Within r²SCAN+rVV10, SnTaSe2 in P63/mmc is found to have a formation enthalpy of -0.7 eV per atom.

CoMnSi in P-62m was studied in DFT (r2SCAN), where its formation enthalpy equals -0.5 eV per atom.

Within DFT-PBE, TaRuAl2 in I-4m2 is found to have a formation enthalpy of -0.3 eV per atom.

Al2ZnCo in P4/mmm was studied in DFT (r2SCAN), where its formation enthalpy equals -0.2 eV per atom.

Within DFT-PBE, pyroxene-type GaBiO3 is found to have a formation enthalpy of -1.5 eV per atom.

Within DFT (r2SCAN), RbSbBrF3 in P-1 is found to have a formation enthalpy of -2.4 eV per atom.

Within DFT-PBE, Nb3AsP2 in Cm (Cm configuration, 42% heteroatomic pairs) is found to have a formation enthalpy of -0.9 eV per atom.

AlIr3Np2 in P63/mmc was studied in DFT (r2SCAN), where its formation enthalpy equals -0.9 eV per atom.

Ba2SeS in R-3m was studied in DFT (r2SCAN), where its formation enthalpy equals -2.4 eV per atom.

Mo2W2S4Se3Te in Pm (1 + 1 superlattice) was studied in rev-vdW-DF2, where its formation enthalpy equals -0.7 eV per atom.

Rh3ReHf3Mg in R3m was studied in DFT-PBE, where its formation enthalpy equals -0.7 eV per atom.

ZrTaC2 in P-4m2 was studied in DFT-PBEsol, where its formation enthalpy equals -0.2 eV per atom.

Within r²SCAN+rVV10, WCu2S7 in P21 is found to have a formation enthalpy of -0.3 eV per atom.

Within DFT (r2SCAN), MgNaN in Pbcm is found to have a formation enthalpy of -0.5 eV per atom.

ZnB2Se4 in I-4 was studied in DFT (r2SCAN), where its formation enthalpy equals -0.3 eV per atom.

Within DFT-PBE, Ga3P2As in P3m1 is found to have a formation enthalpy of -0.4 eV per atom.

Within r²SCAN+rVV10, dibarium silicide in Pnma is found to have a formation enthalpy of -0.5 eV per atom. As measured, it has a formation enthalpy of -107 kJ/mol (powder, Knudsen effusion vapour pressures).

AlCu3S4 in P3m1 was studied in r²SCAN+rVV10, where its formation enthalpy equals -0.5 eV per atom.

Zr2As2S in P-3m1 was studied in DFT (r2SCAN), where its formation enthalpy equals -1.0 eV per atom.

P2O3S2 in Ccc2 was studied in r²SCAN+rVV10, where its formation enthalpy equals -1.3 eV per atom.

MgBa2P2 in Ibam was studied in r²SCAN+rVV10, where its formation enthalpy equals -1.2 eV per atom.

Within DFT (r2SCAN), LiDyO2 in P21/c is found to have a formation enthalpy of -3.2 eV per atom.

Within r²SCAN+rVV10, MnLiNaSe2 in P3m1 is found to have a formation enthalpy of -1.2 eV per atom.

MoTa in Pm-3m was studied in MACE-MPA-0 (machine-learned potential), where its formation enthalpy equals -0.2 eV per atom.